Computed values

With r2SCAN, we obtain for SrAu6Al3 (P1) a nearest neighbours (Au–Al) of 2.52 Å and a nearest neighbours (Sr–Au) of 3.06 Å. With PBEsol, we obtain for GaBAs2 (P-4m2) a lowest optical phonon at the zone centre (negative if imaginary) of 107.8 cm⁻¹, a mean lattice thermal conductivity at 300 K of 52.32 W/(m K), a lattice thermal conductivity across the c axis at 300 K of 56.19 W/(m K) and a mean lattice thermal conductivity at 300 K with a single isotope of each element of 55.14 W/(m K). With r2SCAN, we obtain for orthorhombic Ta3PtN (Cmcm, No. 63) a reflectance (450 nm) of 54 %, a reflectance (550 nm) of 57 %, a reflectance (633 nm) of 55 % and a reflectance (650 nm) of 55 %. Calculations on trigonal K3LiCu2F9 (P-3m1, No. 164) with r2SCAN yield a largest spin moment within a sphere of 0.98 μB. Calculations on TiIr3B4 (P63/m) with r2SCAN yield a volume of 10.5 Å³/atom. Calculations on orthorhombic CsPaWO6 (Imma, No. 74) with r2SCAN yield a volume of 17.8 Å³/atom. Experiment gives unstrained ScTe (P63/mmc) a volume of 24.71 Å³/atom (293 K, diffraction). Calculations on hexagonal ScTe (P6_3/mmc, No. 194) (+1.6% (0001) biaxial strain) with TM yield a volume of 25.1 Å³/atom. Calculations on V4WMo5 (P4/mmm) with r2SCAN yield a wavelength (dip in reflectance) of 410 nm and a reflectance (dip in reflectance) of 55 %. Calculations on F-43m AlSb(110) on F-43m NbFeSb(110) with r²SCAN+rVV10 yield a work of separation of 2.42 J/m², a shortest distance across of 2.53 Å and an interface dipole of -0.168 eV. Calculations on LaOH (F-43m) with HSEsol yield a calculated smallest direct gap of 4.854 eV. With r²SCAN+rVV10 with HSE06 band edges, we obtain for interstitial H in stibnite Sb2S3 (Pnma) (in the growth that favours it most) a formation energy with Fermi level at valence band top (charge +1) of -0.08 eV and a formation energy with Fermi level at valence band top (charge -1) of 2.46 eV. Calculations on AgAlGeSe4 (I-4) (at 300 K) with r²SCAN+rVV10 yield a frequency below which heat is carried in 100 nm grains (50%) of 33 cm-1 and a frequency below which heat is carried in 100 nm grains (90%) of 93 cm-1. With r²SCAN+rVV10, we obtain for triclinic Pr(NH2SO3)3·2H2O (P-1, No. 2) a nearest neighbours (H–O) of 0.97 Å, a nearest neighbours (N–H) of 1.02 Å, a nearest neighbours (S–O) of 1.45 Å and a nearest neighbours (Pr–O) of 2.43 Å. With r2SCAN, we obtain for Zr3Ta2C5 (R-3m) an interband ε2 (3 eV) of 11 and an interband ε2 (5 eV) of 13. Calculations on orthorhombic Cs2MgBr3Cl (Immm, No. 71) with r²SCAN+rVV10 shifted to the HSE06 gap yield an onset of direct absorption at 1 per μm of 5.51 eV, a calculated onset above band gap of 0.17 eV, an onset of direct absorption at 10 per μm of 6.45 eV, a direct absorption at 589 nm of 0.00 per μm and an efficiency of an ideal solar cell 0.5 μm thick by direct absorption of 0.0 %. Calculations on orthorhombic Ba2YInSe5 (Cmc2_1, No. 36) with r²SCAN+rVV10 yield a rms displacement along one axis at 0 K (Ba) of 0.041 Å, a rms displacement along one axis at 0 K (Y) of 0.041 Å, a rms displacement along one axis at 0 K (In) of 0.042 Å and a rms displacement along one axis at 0 K (Se) of 0.045 Å.